Simulation summary

[r²SCAN + spin-orbit coupling] pyrargyrite Ag3SbS3 [R3c] (remark: The undoped crystal's own electrons and holes change the coefficient by 10 μV/K or more up to 10¹⁸ per cm³ at 900 K, and the second set's often at heavier doping and lower temperature too. Those values hang on the gap, and on giving electrons and holes the same relaxation time. r2SCAN usually makes a gap too narrow. HSE06 gives these bands a gap of 1.44 eV): undoped Seebeck coefficient with scattering by density of states (600 K) = 515 μV/K, undoped Seebeck coefficient with scattering by density of states (900 K) = 402 μV/K
[r²SCAN shifted to the HSE06 gap + spin-orbit coupling] BiBa4AsO [Cmcm]: refractive index at long wavelengths = 2.92, electronic permittivity = 8.54, refractive index at 589 nm = 3.36, birefringence at long wavelengths = 0.106, birefringence at 589 nm = 0.355, onset of direct absorption at 1 per μm = 0.93 eV
[r²SCAN] PtPdScY [Amm2]: field gradient Vzz (Y) = 3.18 ×10²¹ V/m², field gradient's asymmetry (Y) = 0.82, field gradient Vzz (Sc) = -1.02 ×10²¹ V/m², field gradient's asymmetry (Sc) = 0.83, quadrupole coupling size (Sc) = 5.43 MHz, highest NQR line (Sc) = 1.08 MHz
[r²SCAN with HSE06 band edges] Cu6As4S9 [P1], Se(As) defect, site 1a at 0.87 0.29 0.37, in the growth that favours it most (remark: further charges may be stable): formation energy with Fermi level in mid gap = 1.18 eV
[r²SCAN] IrRhZrSc [F-43m]: states at the Fermi level per eV per atom of its element (Sc 3d) = 0.33, states at the Fermi level per eV per atom of its element (Zr 4d) = 0.60, states at the Fermi level per eV per atom of its element (Rh 4d) = 0.75, states at the Fermi level per eV per atom of its element (Ir 5d) = 0.42
[PET-OMAD-S (machine-learned potential)] BP (boron phosphide) [P6_3/mmc]: energy relative to the zinc blende structure = 1144 meV/atom
[r²SCAN] Rh2SrSiP [I4mm]: plasma frequency = 3.61 eV, rms Fermi velocity = 4.23 ×10⁵ m/s, resistivity times mean free path = 16.9 ×10⁻¹⁶ Ω m², lowest plasma frequency = 3.52 eV, highest plasma frequency = 3.77 eV, resistivity times mean free path along best axis = 16.6 ×10⁻¹⁶ Ω m²
[r²SCAN] Pt3Mg2As [R-3m]: volume = 16.8 Å³ per atom
[r²SCAN] AlVO4 (aluminum vanadate) [Imma]: formation energy = -2.82 eV per atom
[r²SCAN] InLaOSe2 [Aem2]: energy above hull = 0.0 meV/atom, cohesive energy = 4.90 eV/atom, density = 6.13 g/cm³
[r²SCAN] PdNa2C2 [P-3m1]: formation energy = -0.04 eV per atom
[r²SCAN] Ta14NbRu [Cmmm]: absorption of a small sphere in water (400 to 700 nm) = 15 μm²/μm³, absorption of a small sphere in water (700 to 1350 nm) = 4.9 μm²/μm³
[MACE-MPA-0 (machine-learned potential)] Al4InPt5 [P4/mmm]: volume = 15.4 Å³ per atom
[r²SCAN] Ca3GeO [Pnma]: highest mode slope = 8.1 cm-1/GPa, highest mode Gruneisen parameter = 1.18, least Gruneisen parameter of modes from 50 cm-1 = -0.1, bulk modulus = 63 GPa
[r²SCAN+rVV10] SnGe7Te8 [R3m]: thermal expansion at 300 K (a) = 17.5 ppm/K, thermal expansion at 300 K (b) = 17.5 ppm/K, thermal expansion at 300 K (c) = 6.2 ppm/K
[HSE06] BiAgSr [R-3m], (11-20) surface plane, 10.0 Å film (remark: doubtful: it includes the strain energy of another functional's geometry): surface energy = 0.54 J/m²
[r²SCAN] ReCdBa2O6 [Fm-3m]: effective density of valence states at 300 K = 8.8e+20 per cm³, distance to the next valence band of its spin = 2.44 eV, distance to the valence top of the other spin = 2.48 eV
[r²SCAN] Sc5Fe [C2/m]: calculated band gap = 0.00 eV
[r²SCAN+D3(BJ)] orthorhombic silicon diselenide: calculated smallest direct gap = 2.288 eV
[PBEsol+DMFT] Cr3Hf4C2N5 [R3m]: largest lasting moment of a d shell in the paramagnet = 2.217 μB, largest instantaneous moment of a d shell = 2.628 μB
[r²SCAN] TiMnRh2 [P4/mmm]: plasma frequency = 2.22 eV, rms Fermi velocity = 3.69 ×10⁵ m/s, resistivity times mean free path = 41.3 ×10⁻¹⁶ Ω m², lowest plasma frequency = 1.87 eV, highest plasma frequency = 2.38 eV, resistivity times mean free path along best axis = 33.3 ×10⁻¹⁶ Ω m²
[r²SCAN+rVV10] CuTe(001)/Bi2GeO5(110): shortest distance across = 3.52 Å, interface dipole = -0.0530 eV
[HSE06] HfBa2S4 [I4/mmm]: calculated band gap = 1.34 eV
[r²SCAN+rVV10] TiNb3O6(11-20)/trigonal La2O3(0001): work of separation = 1.23 J/m², shortest distance across = 1.81 Å, interface dipole = 1.63 eV
[PET-MAD-S 1.6 (machine-learned potential)] Ag3Cs2FrSb2 [R-3m]: formation energy = -0.42 eV per atom
[r²SCAN+rVV10] cubic GeTe [Fm-3m]: formation energy = -0.02 eV per atom; vs measured: GeTe (R3m): formation enthalpy -7.8 kcal/mol, or -0.169 eV/atom (298 K)
[r²SCAN + spin-orbit coupling] PtMnSrO6 [P312] (remark: may be wrong, to judge by measurements): magnetic anisotropy constant = -55.7 MJ/m³, magnetic anisotropy energy = -21 meV per magnetic atom
[r²SCAN] RhSbP [P2_1/c]: rms displacement at 298 K (P, a) = 0.064 Å, rms displacement at 298 K (P, b) = 0.062 Å, rms displacement at 298 K (P, c) = 0.063 Å
[r²SCAN+rVV10] SbS8Cl3 [P-1]: electron density of states mass = 4.1 m_e, effective density of conduction states at 300 K = 2.1e+20 per cm³, distance to the next conduction band = 0.03 eV, hole mass = 2.4 m_e, hole density of states mass = 5.6 m_e, effective density of valence states at 300 K = 3.3e+20 per cm³
[r²SCAN] Co2TaScSb2 [Pmn2_1]: gap slope with pressure = 1.8 meV/GPa, calculated gap slope with log volume = -0.27 eV, calculated least direct gap slope with log volume = -0.58 eV, hydrostatic bulk modulus = 146 GPa
[r²SCAN+U] Sr3LaMnCrO8 [Amm2]: mean phonon frequency (Sr) = 151 cm-1, mean phonon frequency (La) = 135 cm-1, mean phonon frequency (Mn) = 348 cm-1, mean phonon frequency (Cr) = 321 cm-1, mean phonon frequency (O) = 394 cm-1
[HSE06] CoP2 (cobalt diphosphide) [P2_1/c]: calculated band gap = 0.77 eV; vs measured: band gap 0.34 eV (powder, temperature dependence of resistivity)